In the gas phase, sodium has a first ionization energy of 5.14 eV as a free atom. The element magnesium has a first ionization energy of 7.65 eV. The first ionization energy of aluminum is 5.99 eV. The first ionization energy of the silicon atom is 8.15 eV.